Computed values

With r²SCAN, we obtain for USb2 [Pnma] an enthalpy of formation of -0.54 eV atom⁻¹. In the lab, USb2 (P4/nmm) shows a formation enthalpy of -176 kJ/mol (at 298 K, from a table of recommended values).
Calculations on CsCuCrTeSe₂ [P2₁/m] with r2SCAN+rVV10 yield an enthalpy of formation of -0.79 eV atom⁻¹.
Calculations on B₄P₃Sb [P3m1] with r²SCAN yield an enthalpy of formation of -0.14 eV atom⁻¹.
Calculations on Ba2WCuO6 [I4/mmm] with LDA (remark: doubtful: it includes the strain energy of another functional's geometry) yield an enthalpy of formation of -2.78 eV atom⁻¹.
With r²SCAN, we obtain for Mg₃Ni₂Rh [P3̄m1] an enthalpy of formation of -0.25 eV atom⁻¹.
With r²SCAN, we obtain for Cr₃CP [Cmcm] an enthalpy of formation of -0.24 eV atom⁻¹.
Calculations on ordered K₀.₂₅Li₀.₇₅LuSiO₄ [P1] with r2SCANh yield an enthalpy of formation of -3.23 eV atom⁻¹.
With r2SCAN+rVV10, we obtain for C₆H₇ClO₃ [Pnma] an enthalpy of formation of -0.45 eV atom⁻¹.
Calculations on a randomly mixed alloy of CdTeSe (Se fraction 0.886) [F4̄3m] with r2SCAN+rVV10 yield an enthalpy of formation of -0.70 eV atom⁻¹.
With PET-MAD-S 1.6 (machine-learned potential), we obtain for Pd5Ag2Bi [I4/mmm] an enthalpy of formation of -0.17 eV atom⁻¹.
With PET-OMAD-S (machine-learned potential), we obtain for In5As4Sb [R3m] an enthalpy of formation of -0.16 eV atom⁻¹.
With r2SCAN+rVV10, we obtain for C₂₆H₂₀MnN₁₀O₄S₂ [P1̄] an enthalpy of formation of -0.11 eV atom⁻¹.
Calculations on Pd₃Hg [I4/mmm] with r²SCAN yield an enthalpy of formation of -0.17 eV atom⁻¹.
Calculations on TiNiGa [P-62m] with r²SCAN yield an enthalpy of formation of -0.58 eV atom⁻¹.
With r²SCAN, we obtain for La₅IrAu₂N [Cmc2₁] an enthalpy of formation of -0.95 eV atom⁻¹.
Calculations on InAlAsBi [Pmmn] with WC (remark: doubtful: it includes the strain energy of another functional's geometry) yield an enthalpy of formation of -0.05 eV atom⁻¹.
Calculations on Ba₃MgTaNbO₉ [P3m1] with r²SCAN yield an enthalpy of formation of -3.26 eV atom⁻¹.
Calculations on ordered HgS₀.₂Se₀.₂Te₀.₆ [R3m] with LDA (remark: doubtful: it includes the strain energy of another functional's geometry) yield an enthalpy of formation of -0.12 eV atom⁻¹.
With r2SCAN+rVV10, we obtain for KTl2YCl6 [P21/c] an enthalpy of formation of -2.05 eV atom⁻¹.
With r²SCAN, we obtain for YNiZn₄ [P6₃/mmc] an enthalpy of formation of -0.38 eV atom⁻¹.
With r²SCAN, we obtain for VMo [Pm3̄m] an enthalpy of formation of -0.13 eV atom⁻¹.
Calculations on La₈Co₂In [C2/m] with r²SCAN yield an enthalpy of formation of -0.12 eV atom⁻¹.
Calculations on Rb₅CdF₈ [I4̄] with r²SCAN yield an enthalpy of formation of -2.57 eV atom⁻¹.
With optB86b-vdW, we obtain for Heusler Co₂MnSn an enthalpy of formation of -0.10 eV atom⁻¹. Experiment gives Co2MnSn (Fm-3m) a formation enthalpy of -62.5 kJ/mol, or -0.162 eV per atom (at 298 K, by direct synthesis calorimetry).